Calculated properties

Within r2SCAN+rVV10, TiGeTe6 (C2/m) is found to have a shear modulus G of 16 GPa and a tensile modulus of 39 GPa. hexagonal Laves phase TiFe₂ was studied in r2SCAN meta-GGA, where its d(log moment)/d(log volume) equals 1.18 and its bulk modulus equals 145 GPa. When TiFe2 (P63/mmc) is measured, the bulk modulus is 193 GPa (powder, energy-dispersive XRD in diamond anvil cell). The point defect V_F in strontium nitride fluoride (Sr₂NF) (Fd-3m, cubic) (at the defect's most favorable μ limit) was studied in r2SCAN with HSE06 band edges, where its formation energy at the VBM for charge state -1 equals 2.22 eV. Within r2SCAN meta-GGA, the (100) face of TaIrO₄ (C2/m, monoclinic) (17.8 Å slab) is found to have an E_surf of 1.7 J/m^2. TbPd₂Ge₂ (I4/mmm, tetragonal) was studied in r2SCAN meta-GGA, where its absolute value of the nuclear quadrupole coupling constant of germanium equals 21.6 MHz and its max. NQR freq. (Ge) equals 3.60 MHz. BaGeB₂S₆ (P1, triclinic) was studied in r2SCAN meta-GGA, where its 44 component of the elastic stiffness tensor in Voigt notation equals 24.9 GPa, its 55 component of the elastic stiffness tensor in Voigt notation equals 40.3 GPa, its 66 component of the elastic stiffness tensor in Voigt notation equals 17.4 GPa, its 14 component of the elastic stiffness tensor in Voigt notation equals 0.2 GPa, its 15 component of the elastic stiffness tensor in Voigt notation equals 1.0 GPa and its 16 component of the elastic stiffness tensor in Voigt notation equals -2.5 GPa. Li2C2O4 (P21/c) (gap: HSE06, wavelength: 589, thickness: 500) was studied in r2SCAN with independent particles and HSE06's gap, where its spread in the absorption edge across light polarizations equals 0.19 eV, its optical absorption coefficient α at 589 nm equals 0.00 per μm, its photovoltaic efficiency limit for an absorber thickness of 500 nm equals 0.0 %, its high-frequency dielectric constant ε∞ in the independent-particle approximation equals 2.69 and its Abbe number equals 48.0. Within r2SCAN meta-GGA, V₂FeRuSb₂ (Pm, monoclinic) is found to have a volume of 17 Å^3/atom. copper(III) fluoride (CuF₃) (R-3c, rhombohedral) was studied in r2SCAN meta-GGA, where its phonon free energy at 50 K equals 58 meV per atom, its phonon free energy at 100 K equals 57 meV per atom, its phonon free energy at 200 K equals 48 meV per atom, its phonon free energy at 298 K equals 30 meV per atom, its phonon free energy at 600 K equals -60 meV per atom and its phonon free energy at 1000 K equals -237 meV per atom. TlZnInBr₄ (P2₁/m, monoclinic) was studied in r2SCAN+rVV10, where its indium electric field gradient (Vzz) equals -1.25 ×10²¹ V/m², its (Vxx − Vyy)/Vzz at the In site equals 0.21, its absolute value of the nuclear quadrupole coupling constant of indium equals 23.4 MHz and its max. NQR freq. (In) equals 3.88 MHz. Within r2SCAN+rVV10 with HSE06 band edges, the point defect Hᵢ in chalcopyrite InAlAs₂ (at the defect's most favorable μ limit) is found to have a formation energy at the VBM for charge state +1 of 1.08 eV and a formation energy at the VBM for charge state -1 of 2.96 eV. Within r2SCAN meta-GGA, Ba₃LaAlSiO₈ (Pc, monoclinic) is found to have a shear modulus G of 46 GPa and a tensile modulus of 114 GPa. Within r2SCAN+rVV10, the (10-10) surface of Ta2Co3Si (P63/mmc) (12.5 Å film) is found to have an electron work function of 4.6 eV. Within r2SCAN meta-GGA, chrysoberyl (beryllium aluminate) is found to have a B/G ratio of 1.44, a longitudinal wave velocity of 11.1 km s⁻¹, a sound velocity vT (shear mode) of 6.64 km s⁻¹, an average elastic wave velocity vm of 7.35 km s⁻¹, a Debye temperature TD of 1088 K and an amorphous limit of the lattice thermal conductivity of 3.4 W/mK. When it is measured, the longitudinal speed of sound is 11.011 km/s (olivine, 298 K, Hill average from single-crystal constants, ultrasonic pulse), the transverse speed of sound is 6.529 km/s (olivine, 298 K, Hill average from single-crystal constants, ultrasonic pulse) and the Debye temperature is 1072.1 K (olivine, 298 K, from elastic constants, ultrasonic pulse). V₆MoSi (Pm-3, cubic) was studied in r2SCAN meta-GGA, where its nearest-neighbour spacing d(V–V) equals 2.36 Å, its minimum V–Si interatomic distance equals 2.65 Å and its minimum V–Mo interatomic distance equals 2.66 Å. Within r2SCAN meta-GGA, NiHf₂S₄ (Cm, monoclinic) is found to have a m* of holes at 2° from the normal to (001) of 0.44 m_0, an effective mass of holes in the b direction of 0.47 m_0 and a m* of holes at 2° from the a-axis of 1.4 m_0.